Crystal  Symmetry  System  lab value  Method  Remark  Result
W$_{3}$BiTl$_{2}$O$_{12}$  R$\bar{3}$m  -  -  hybrid DFT (HSE06)  -  magnitude of the largest Bi magnetic moment within atomic spheres 0.13 μ_B; magnitude of the largest O magnetic moment within atomic spheres 0.11 μ_B
Sb$_{2}$Te$_{3}$  P2$_{1}$/m  -  Sb2Te3 (layered quintuple-layer structure, R-3m): band gap = 0.2 eV (scanning tunneling spectroscopy)  DFT (LDA)  -  calculated band gap 0.17 eV
PdNaPS$_{4}$  I4/mcm  -  -  DFT (r2SCAN)  -  mean Na on-site force constant 17 N/m; mean Pd on-site force constant 216 N/m; mean P on-site force constant 373 N/m; mean S on-site force constant 161 N/m
Sn$_{2}$BaTe$_{3}$  C2/c  -  -  r2SCAN+rVV10  -  elastic constant C$_{44}$ 1.1 GPa; elastic constant C$_{55}$ 35.6 GPa; elastic constant C$_{66}$ 5.8 GPa; elastic constant C$_{15}$ -16.7 GPa; elastic constant C$_{25}$ 1.8 GPa; elastic constant C$_{35}$ 18.0 GPa
Cu2CoBr5  Cm  -  -  r2SCAN+U+rVV10  -  mean Bader basin volume V$_{Bader}$ of Cu 15.0 Å^3; mean Bader basin volume V$_{Bader}$ of Co 13.8 Å^3; mean Bader basin volume V$_{Bader}$ of Br 35.0 Å^3
In$_{2}$Pd$_{6}$BH  Fm$\bar{3}$m  -  -  DFT (r2SCAN)  -  mass per unit volume 10.48 g cm⁻³; cohesive energy 4.25 eV/atom; density of states at the Fermi energy 0.482 per eV per atom
HgCl$_{2}$  Pnma  on the r2SCAN+rVV10 structure  band gap = 4.4 eV  HISS  -  calculated minimum direct band gap 4.84 eV
Al$_{2}$Th$_{2}$C$_{3}$  Pnnm  substitutional Zr on the Th site ($\mathrm{Zr_{Th}}$), 1 in 8  -  PET-MAD-S 1.6 (machine-learned potential)  -  substitutional energy 0.47 eV
CuHgSe$_{2}$O$_{6}$  P2$_{1}$/c  on the r2SCAN structure  -  PBE0  -  calculated minimum direct band gap 4.64 eV
cubic inverse perovskite Ca$_{3}$SiO  -  p-type carriers  -  r2SCAN + SOC  The undoped crystal's own electrons and holes change the coefficient by 10 μV/K or more up to 10¹⁸ per cm³ at 300 K, up to 10¹⁹ at 600 K and up to 10¹⁹ at 900 K, and the second set's often at heavier doping and lower temperature too. Those values hang on the gap, and on giving electrons and holes the same relaxation time. r2SCAN usually makes a gap too narrow. HSE06 gives these bands a gap of 0.46 eV  thermoelectric power (TEP) at 600 K with doping of 1e+18 per cubic centimetre 77 μV/K; thermoelectric power (TEP) at 600 K with doping of 1e+19 per cubic centimetre 229 μV/K; thermoelectric power (TEP) at 600 K with doping of 1e+20 per cubic centimetre 115 μV/K
BaAl$_{2}$Ge$_{1.5}$Si$_{0.5}$  I4/mmm  configurationally random alloy  -  DFT (r2SCAN)  -  energy of mixing -0.1 meV/atom; mixing enthalpy interaction parameter -0.001 eV per shared site; mass per unit volume 4.42 g cm⁻³; V/V$_{Vegard}$ − 1 0.1 %
Ni$_{5}$Pd$_{3}$  R$\bar{3}$m  substitutional Mn on the Ni site ($\mathrm{Mn_{Ni}}$) (next to 12 Ni), 5% Mn  -  DFT-PBEsol  -  unit cell dimension a 2.614 Å; c 49.65 Å; average distance from the dopant site to its 12 nearest neighbors 2.536 Å; relative change in mean atomic volume 0.479 %
ErRbS$_{2}$  R$\bar{3}$m  n-type carriers  -  hybrid DFT (HSE06)  -  thermoelectric power (TEP) at 600 K with doping of 1e+18 per cubic centimetre -616 μV/K; thermoelectric power (TEP) at 600 K with doping of 1e+19 per cubic centimetre -418 μV/K; thermoelectric power (TEP) at 600 K with doping of 1e+20 per cubic centimetre -226 μV/K; thermoelectric power (TEP) at 600 K with doping of 1e+21 per cubic centimetre -78 μV/K
C$_{7}$H$_{16}$N$_{2}$O  P2$_{1}$2$_{1}$2  -  -  r2SCAN+rVV10  -  average volume per atom 7.9 Å³ per atom
Pd$_{2}$AgS$_{3}$  P$\bar{3}$m1  at 300 K  -  DFT (r2SCAN)  -  median group velocity of heat-carrying phonons along the direction of highest thermal conductivity 1.3 km s⁻¹; median lifetime of the phonons responsible for heat conduction along the easiest heat-flow direction 4.4 ps
H$_{2}$TeCl$_{6}$  C2/c  -  -  r2SCAN+rVV10  -  main component V$_{zz}$ of the EFG tensor at H 2.37 ×10²¹ V/m²; asymmetry parameter of the electric field gradient at H 0.01; magnitude of C$_{Q}$(H) 0.164 MHz; maximum hydrogen nuclear quadrupole resonance (NQR) frequency 0.123 MHz; main component V$_{zz}$ of the EFG tensor at Te -14.8 ×10²¹ V/m²; asymmetry parameter of the electric field gradient at Te 0.02
La0.5Y0.5Al0.25Ga0.75O3/KTa0.75Nb0.25O3 on LaAl0.75Y0.25O3(001)  -  -  -  a dielectric-dependent hybrid + SOC  this method failed a lab check: barrier for electrons  conduction-band offset (KTa$_{0.75}$Nb$_{0.25}$O$_{3}$ minus La$_{0.5}$Y$_{0.5}$Al$_{0.25}$Ga$_{0.75}$O$_{3}$) -2.673 eV
Ti$_{5}$Mn$_{3}$Sr$_{7}$BaO$_{24}$  Cm  -  -  hybrid DFT (HSE06)  -  magnitude of the largest Mn magnetic moment within atomic spheres 2.59 μ_B
C15 Os$_{2}$Np  -  (1 0 0)-oriented surface, terminated by half a layer of Np over 2 Os  -  DFT (r2SCAN)  -  vacuum work function 3.65 eV
Pu$_{2}$BiBa$_{3}$O$_{9}$  Cm  -  -  r2SCAN+U  -  maximum sphere-projected spin moment 3.52 μ_B
BiGaO3  R3c  -  -  DFT (r2SCAN)  -  peak center of the strongest Raman line 152 cm^-1; strongest Raman peak area as % of total spectral area 31; absolute Raman efficiency of the dominant peak 650 ×10⁻⁹ per cm per sr; total Raman scattering efficiency S 2100 ×10⁻⁹ per cm per sr; Tr(ε$_{∞}$)/3 5.51
C15 Pt$_{2}$Ca  Fd$\bar{3}$m  (1 1 1)-oriented surface, terminated by half a layer of Pt over Ca  -  DFT (r2SCAN)  -  isotropic part of the surface stress tensor (positive for tension) 2.4 N/m
Co$_{2}$TaZr  Amm2  -  -  r2SCAN + SOC  -  local orbital moment on Ta for spin quantisation along the a axis -0.008 μ_B; m$_{orb}$(Zr) for M ∥ b 0.000 μ_B; m$_{orb}$(Ta) for M ∥ b -0.003 μ_B
Al$_{3}$Pd$_{2}$Sm  P6/mmm  -  -  DFT (r2SCAN)  -  shear modulus μ 66.1 GPa; Young's modulus 168 GPa; Poisson's ratio σ 0.27; mass per unit volume 6.91 g cm⁻³; bulk modulus 120 GPa; universal anisotropy factor A$_{U}$ 0.06